We ran MS-B86bl on Oᵢ[0] in RbAuI₄O₁₂ (space group C2) (36-atom cell) and found that its calculated widest gap near the Fermi level is 1.621 eV and its calculated gap between filled and empty levels is 1.621 eV. Experimentally, undoped RbAuI4O12 (C2) has a band gap of 2.5 eV.
When orthorhombic AgCNS is calculated with optB88-vdW, the calculated widest gap near the Fermi level is 2.478 eV and the calculated gap between filled and empty levels is 2.478 eV. Experimentally, AgCNS (C2/c) has a band gap of 3.4 eV (powder, nanostructure, diffuse reflectance).
When the silver lead bromide Ag₂PbBr₄ (space group C2/m) is calculated with GFN1-xTB (tight binding), the calculated widest gap near the Fermi level is 2.529 eV and the calculated gap between filled and empty levels is 2.529 eV.
When Sn_Fe in barium iron tantalate (Ba₂FeTaO₆) (space group Fm3̄m) (1 in 4) is calculated with hybrid DFT (HSE06) (remark: not the ground state; doubtful: the run may have ended in a false, metastable or unconverged electronic or spin state), the calculated widest gap near the Fermi level is 2.440 eV and the calculated gap between filled and empty levels is 0.000 eV.
We ran PBE0 on Ba substituting for Sr (site 2 of 2) in NaSr2TlCl6 (space group R3) (1 in 8) and found that its calculated widest gap near the Fermi level is 6.111 eV and its calculated gap between filled and empty levels is 6.111 eV.
We ran EV93 on ordered Hf₀.₂Zr₀.₈Se₂ (space group C2/m) and found that its calculated widest gap near the Fermi level is 0.523 eV and its calculated gap between filled and empty levels is 0.523 eV.
When the potassium lithium lutetium antimonide KLi₂LuSb₂ (space group P3̄m1) is calculated with hybrid DFT (HSE06), the calculated widest gap near the Fermi level is 1.180 eV and the calculated gap between filled and empty levels is 1.180 eV.
We ran hybrid DFT (HSE06) on KAt (space group Fm-3m) and found that its calculated widest gap near the Fermi level is 3.920 eV and its calculated gap between filled and empty levels is 3.920 eV.
We ran hybrid DFT (HSE06) on Te_As (next to 1 Al and 3 Ga) in Ga₃Al₂As₃Sb₂ (space group Cm) (1 in 9) and found that its calculated widest gap near the Fermi level is 1.353 eV and its calculated gap between filled and empty levels is 0.000 eV.
We ran hybrid DFT (HSE06) on Ge_C in 3R beta-CuCNS (space group R3m) (1 in 13) and found that its calculated widest gap near the Fermi level is 1.683 eV and its calculated gap between filled and empty levels is 1.430 eV. As measured, undoped CuCNS (beta, hexagonal (rhombohedral), R3m) has a band gap of 3.6 eV (powder, UV-visible absorption).
When Te_Ga in hexagonal InGaO₃ (space group P6₃/mmc) (25% Te) is calculated with DFT-PBEsol, the calculated widest gap near the Fermi level is 0.997 eV and the calculated gap between filled and empty levels is 0.000 eV. As measured, undoped InGaO3 (β-Ga2O3 type, C2/m) has a band gap of 3.3 eV (approximate).
When silica (SiO₂) (space group C2/m) is calculated with HISS, the calculated widest gap near the Fermi level is 8.296 eV and the calculated gap between filled and empty levels is 8.296 eV. In the lab, SiO2 (phase not stated) shows a band gap of 9.0 eV (300 K).